Computed values

r²SCAN+rVV10 gives Cu15Si4(100) on a LaZn5(11-21) substrate a W_sep of 2.64 J/m^2, a minimum interfacial distance of 2.30 angstrom and a work function of Cu15Si4 minus that of LaZn5 of 0.96 eV.
r²SCAN+rVV10 gives monoclinic C8H16N2O4 in P2_1/c a mean atomic volume of 7.9 Å³/atom.
r²SCAN+rVV10 shifted to the HSE06 gap predicts that Y2NBr2Cl in C2/m has a long-wavelength refractive index of 2.06, an ε∞ of 4.25, an optical constant n at 589 nm of 2.12, a birefringence in the long-wavelength limit of 0.059, a 589 nm birefringence of 0.069 and a Vd of 24.
r2SCAN predicts that tetragonal La2Be2GeO7 in P-42_1m has an average volume of lanthanum atoms by Bader partitioning of 18.0 Å3, an average volume of beryllium atoms by Bader partitioning of 1.4 Å3, an average volume of germanium atoms by Bader partitioning of 7.5 Å3 and an average volume of oxygen atoms by Bader partitioning of 14.3 Å3.
r2SCAN gives hexagonal Hf2Ge in P-62m (remark: metallic, and in good metals electrons carry most of the heat) a B/G of 1.65, a speed of longitudinal sound waves of 4.55 km s⁻¹, a transverse speed of sound of 2.63 km s⁻¹, a vm of 2.92 km s⁻¹, a TD of 324 K and a κL,min of 0.76 W m⁻¹ K⁻¹.
r2SCAN gives orthorhombic BiTiVO6 in P2_12_12 a bulk modulus of 99 GPa.
In the lab, CuCrO2 (R-3m) shows an ordered moment of 2.8 μB (for Cr, give or take 0.2, the largest moment of an elliptical helix, at 5 K, by neutron diffraction, on a single crystal). PBEsol predicts that hexagonal copper(I) chromite in P6_3/mmc (-0.75% equibiaxial strain in (0001)) has a maximum local spin moment of 2.808 μ_B, a magnetocrystalline anisotropy energy E_MCA (positive favors an easy axis) of 0.005 meV/atom, a magnetocrystalline anisotropy energy per unit volume (positive values favor an easy axis) of 0.070 MJ/m³, a μ_orb of the most magnetic element of -0.029 μ_B, an E_strain of 1.040 meV/atom and a mean biaxial stress (tension positive) of -2.018 GPa.
r2SCAN predicts that monoclinic DyPt8P2 in C2/m has a 46 component of the elastic stiffness tensor in Voigt notation of 1.0 GPa.